Computed values

| compound | space group | case | theory | result | observed |
|---|---|---|---|---|---|
| CuSr2O2Cl2 | I4/mmm | - | HSE06+D3 | cell length a 3.931 angstrom; c lattice constant 15.301 angstrom | a = 3.97 Å |
| MoF2Cl2 | P2/c | 4.5 GPa | r²SCAN+rVV10 | cell length a 4.631 angstrom; unit cell dimension b 7.587 angstrom; c lattice constant 4.889 angstrom; mass density 3.965 g/cm3; mean NN distance 2.056 angstrom; mean distance d_avg of the 6 nearest atoms from the Mo site 2.118 angstrom | - |
| CrYO4 | I41/amd | - | vdW-DF3-opt2 | cell length a 7.110 angstrom; c lattice constant 6.245 angstrom | a = 7.089, c = 6.281 Å (zircon, 300 K, powder XRD) |
| Nb2PdS6 | C2/m | S-site Bi (site 2 of 3), 1 in every 18 substituted | r²SCAN+D3(BJ) | cell length a 12.14 angstrom; unit cell dimension b 3.250 angstrom; c lattice constant 10.31 angstrom; avg. dopant–NN distance (3 neighbors) 2.906 angstrom; relative change in volume per atom 2.929 % | - |
| AlGdO3 perovskite | Pnma | - | optB88-vdW | cell length a 5.344 angstrom; unit cell dimension b 7.484 angstrom; c lattice constant 5.272 angstrom | a = 5.29, b = 7.44, c = 5.25 Å (powder XRD, on the paper's own axes) |
| LaCuGe | P63/mmc | - | r2SCAN | cell length a 4.306 angstrom; c lattice constant 8.220 angstrom; mass density 6.922 g/cm3; mean NN distance 2.732 angstrom | - |
| GaCuRhCa2 | Imm2 | - | r2SCAN | cell length a 4.174 angstrom; unit cell dimension b 9.015 angstrom; c lattice constant 5.452 angstrom; mass density 5.121 g/cm3; mean NN distance 2.713 angstrom; smallest first-neighbour distance of calcium 3.043 angstrom | - |
| L12 PdAu3 | Pm-3m | - | PBE | cell length a 4.103 angstrom | - |
| ZnLa2BaS5 | I4/mcm | - | r2SCAN | cell length a 8.008 angstrom; c lattice constant 13.68 angstrom | a = 7.982, c = 13.671 Å (tetragonal) |
| Pt2Nb | Immm | Nb-site Ag, 1 in every 9 substituted | r2SCAN | cell length a 2.822 angstrom; unit cell dimension b 3.950 angstrom; c lattice constant 8.526 angstrom; avg. dopant–NN distance (12 neighbors) 2.830 angstrom; relative change in volume per atom 0.146 % | - |
| CaWO4 | I41/a | - | r²SCAN+rVV10 | cell length a 5.217 angstrom; c lattice constant 11.263 angstrom | a = 5.25, c = 11.4 Å (scheelite) |
| Sr3GeO | Pnma | Cl substituting for O, 1 in 8 | r2SCAN | cell length a 7.302 angstrom; unit cell dimension b 10.22 angstrom; c lattice constant 7.187 angstrom; avg. dopant–NN distance (6 neighbors) 2.852 angstrom; relative change in volume per atom 3.970 % | - |